According to r²SCAN, Rh6Be5As (space group Cmmm, no. 65) has an E_above_hull of 0.0 meV/atom, an atomisation energy per atom of 5.19 eV atom⁻¹, a DOS at E_F of 0.22 per eV per atom, a band value of the electronic specific heat coefficient of 6.2 mJ/(mol K²) and a ρ of 9.16 g/cc.
At the r²SCAN level, La2ZnIn (space group P4/mmm, no. 123) shows an E_above_hull of 21 meV/atom, an atomisation energy per atom of 3.42 eV atom⁻¹, a DOS at E_F of 0.82 per eV per atom, a band value of the electronic specific heat coefficient of 7.68 mJ/(mol K²) and a ρ of 6.63 g/cc.
At the r2SCAN+rVV10 level, K2BiScTe4 (space group P2/m, no. 10) shows a S_vib(50 K) of 63.2 J/(mol K), a S_vib(100 K) of 158.4 J/(mol K), a S_vib(200 K) of 282.4 J/(mol K), a S_vib(298 K) of 359.2 J/(mol K), a S_vib(600 K) of 496.8 J/(mol K) and a S_vib(1000 K) of 598.4 J/(mol K).
At the r²SCAN level, Nb6IrGa (space group Pm-3) shows an E_above_hull of 6 meV/atom, an atomisation energy per atom of 6.45 eV atom⁻¹, a DOS at E_F of 0.84 per eV per atom, a band value of the electronic specific heat coefficient of 15.76 mJ/(mol K²), a ρ of 9.95 g/cc and an E_form (SOC) of -0.386 eV atom⁻¹.
According to a learned potential, harmonic, on a structure that the potential relaxed and DFT didn't, LaAg8Al4 (space group I4/mcm, no. 140) (element: La) has a first phononic band gap edge ratio from a machine-learned interatomic potential (upper/lower, 1 when there is no gap) of 1.05, a zero-point energy from a machine-learned potential of 27.3 meV/atom, a vibrational entropy at 298 K from a machine-learning potential of 494 J/(mol K), an average vibrational frequency of La from a machine-learning potential of 76 cm^-1 and an rms displacement of La along one axis at 298 K from a machine-learned potential of 0.109 angstrom.
According to PET-OMAD-S (machine-learned potential), TiAg2 (space group P6/mmm, no. 191) has an absolute entropy at 298.15 K of 111.00 J/(mol K).
At the PBEsol+DMFT level, Mg2Fe3Ge (space group R-3m) shows a Sommerfeld constant of 84.00 mJ/(mol K²).
According to r²SCAN, tin niobate (SnNb2O6) (space group C2/c, no. 15) has a mean atomic volume V_at (T = 300 K) of 13.13 Å³ per atom, a density at room temperature of 5.63 g/cc, a static-lattice bulk modulus of 107 GPa, a volumetric elastic modulus at 0 K of 106 GPa, a volumetric elastic modulus at room temperature of 104 GPa and a constant-pressure heat capacity at room temperature of 175.5 J/(mol K). In the lab, it shows a volume of 12.87 Å³/atom (diffraction).
At the r²SCAN level, Co3Au2Ga8 (space group Cmmm) shows an E_above_hull of 40 meV/atom, an atomisation energy per atom of 3.53 eV atom⁻¹, a DOS at E_F of 0.34 per eV per atom, a band value of the electronic specific heat coefficient of 10.5 mJ/(mol K²), a ρ of 9.30 g/cc and an E_form (SOC) of -0.178 eV atom⁻¹.
According to r²SCAN, Sr6Ag5Sn (space group Cmmm, no. 65) has an E_above_hull of 74 meV/atom, an atomisation energy per atom of 2.70 eV atom⁻¹, a DOS at E_F of 0.60 per eV per atom, a band value of the electronic specific heat coefficient of 16.8 mJ/(mol K²), a ρ of 5.40 g/cc and an E_form (SOC) of -0.330 eV atom⁻¹.
At the r²SCAN level, Ca2InRuO6 (space group P21/c, no. 14) shows a S_vib(50 K) of 9 J/(mol K), a S_vib(100 K) of 44 J/(mol K), a S_vib(200 K) of 128 J/(mol K), a S_vib(298 K) of 200 J/(mol K), a S_vib(600 K) of 353 J/(mol K) and a S_vib(1000 K) of 475 J/(mol K).
According to r²SCAN, CaRh (space group Cmcm, no. 63) has an E_above_hull of 48 meV/atom, an atomisation energy per atom of 4.11 eV atom⁻¹, a DOS at E_F of 0.47 per eV per atom, a band value of the electronic specific heat coefficient of 2.22 mJ/(mol K²) and a ρ of 5.78 g/cc.
At the PBEsol+DMFT level, the (110) surface of Zr4CrZn3 (space group P4/mmm) (4.6 Å film) shows a Sommerfeld constant of 18.872 mJ/(mol K²).
According to r²SCAN, Hf2Pd2Ge (space group P4/mbm, no. 127) has an E_above_hull of 247 meV/atom, an atomisation energy per atom of 5.54 eV atom⁻¹, a DOS at E_F of 0.34 per eV per atom, a band value of the electronic specific heat coefficient of 4.05 mJ/(mol K²), a ρ of 11.82 g/cc and an E_form (SOC) of -0.581 eV atom⁻¹.
According to r²SCAN, V5Mo4Ni (space group P4/mmm, no. 123) has an E_above_hull of 47 meV/atom, an atomisation energy per atom of 5.16 eV atom⁻¹, a DOS at E_F of 0.73 per eV per atom, a band value of the electronic specific heat coefficient of 17.3 mJ/(mol K²) and a ρ of 8.33 g/cc.
According to PBEsol+DMFT, IrCo4Pt (space group P-3m1) has a Sommerfeld constant of 86.22 mJ/(mol K²).
At the r2SCAN+U level, Li3Cu4CrO8 (space group C2/m, no. 12) shows an E_above_hull of 92 meV/atom, a DOS at E_F of 0.21 per eV per atom, a band value of the electronic specific heat coefficient of 8.0 mJ/(mol K²) and a ρ of 5.17 g/cc.
At the PBEsol+DMFT level, Pb3TaTi2O9 (space group P-3m1) (on the lattice of Ba3TaTi2O9) shows a Sommerfeld constant of 15.51 mJ/(mol K²).
At the r²SCAN level, MgB9N (space group R-3m, no. 166) shows a S_vib(50 K) of 2 J/(mol K), a S_vib(100 K) of 11 J/(mol K), a S_vib(200 K) of 42 J/(mol K), a S_vib(298 K) of 80 J/(mol K), a S_vib(600 K) of 202 J/(mol K) and a S_vib(1000 K) of 322 J/(mol K).
According to r²SCAN, Ba2Ni5Si4 (space group C2/m, no. 12) has an E_above_hull of 8 meV/atom, an atomisation energy per atom of 4.74 eV atom⁻¹, a DOS at E_F of 0.48 per eV per atom, a band value of the electronic specific heat coefficient of 12.4 mJ/(mol K²) and a ρ of 5.62 g/cc.
At the r²SCAN level, RbCuTiSe2S (space group Cmcm) shows an E_above_hull of 36 meV/atom, an atomisation energy per atom of 4.08 eV atom⁻¹, a DOS at E_F of 0.09 per eV per atom, a band value of the electronic specific heat coefficient of 1.26 mJ/(mol K²) and a ρ of 4.70 g/cc.
According to PBEsol+DMFT, the (100) facet of BaRuIrGe2 (space group I-4m2, no. 119) (4.3 Å thin film) has a Sommerfeld constant of 16.765 mJ/(mol K²).
According to r2SCAN+rVV10, MnPd2Te6 (space group C2/m) has an E_above_hull of 55 meV/atom, an atomisation energy per atom of 3.36 eV atom⁻¹, a DOS at E_F of 0.40 per eV per atom, a band value of the electronic specific heat coefficient of 8.46 mJ/(mol K²), a ρ of 7.15 g/cc and an E_form (SOC) of -0.317 eV atom⁻¹.
According to PBEsol+DMFT, HfNbBN (space group R3m, no. 160) (using the HfNbCN cell parameters) has a Sommerfeld constant of 3.564 mJ/(mol K²).
At the r²SCAN level, AgZn2Ga8 (space group P-1, no. 2) shows an E_above_hull of 99 meV/atom, an atomisation energy per atom of 2.51 eV atom⁻¹, a DOS at E_F of 0.31 per eV per atom, a band value of the electronic specific heat coefficient of 8.0 mJ/(mol K²) and a ρ of 6.84 g/cc.
At the r²SCAN level, YMg3Cu8 (space group R3m, no. 160) shows an E_above_hull of 11 meV/atom, an atomisation energy per atom of 3.53 eV atom⁻¹, a DOS at E_F of 0.51 per eV per atom, a band value of the electronic specific heat coefficient of 14.4 mJ/(mol K²) and a ρ of 6.30 g/cc.
At the r2SCAN+rVV10 level, ordered Sb2Se1.5S1.5 (space group P21/m, no. 11) shows a S_vib(50 K) of 32.5 J/(mol K), a S_vib(100 K) of 80.0 J/(mol K), a S_vib(200 K) of 150.5 J/(mol K), a S_vib(298 K) of 197.0 J/(mol K), a S_vib(600 K) of 281.5 J/(mol K) and a S_vib(1000 K) of 345.0 J/(mol K).
At the r²SCAN level, CuZrNS (space group R-3m, no. 166) shows a heat capacity at 50 K and constant volume of 19.2 J/(mol K), a heat capacity at 100 K and constant volume of 44.8 J/(mol K), a heat capacity at 200 K and constant volume of 72.0 J/(mol K), a heat capacity at 298 K and constant volume of 84.0 J/(mol K), a heat capacity at 600 K and constant volume of 95.2 J/(mol K) and a heat capacity at 1000 K and constant volume of 98.0 J/(mol K).
At the r²SCAN level, Ce2GdRu2 (space group C2/c, no. 15) shows an E_above_hull of 19 meV/atom, an atomisation energy per atom of 5.32 eV atom⁻¹, a DOS at E_F of 0.74 per eV per atom, a band value of the electronic specific heat coefficient of 8.80 mJ/(mol K²) and a ρ of 9.21 g/cc.
According to r²SCAN, co-substituted AuSn4 (Fe on 2/4 Au sites, Bi on 8/16 Sn sites) (remark: it fails the test of stability) has a volume change vs. the unreacted elements of -7.25 %, a Δ_fH of 0.1000 eV/atom and a formation energy relative to competing phases of 0.1514 eV/atom.
At the r²SCAN level, RhPt2Zn (space group Cmmm, no. 65) shows an E_above_hull of 0.0 meV/atom, an atomisation energy per atom of 4.91 eV atom⁻¹, a DOS at E_F of 0.73 per eV per atom, a band value of the electronic specific heat coefficient of 6.88 mJ/(mol K²), a ρ of 16.15 g/cc and an E_form (SOC) of -0.331 eV atom⁻¹.
At the PBEsol+DMFT level, TiNb2Si2 (space group P4/mbm, no. 127) shows a Sommerfeld constant of 2.990 mJ/(mol K²).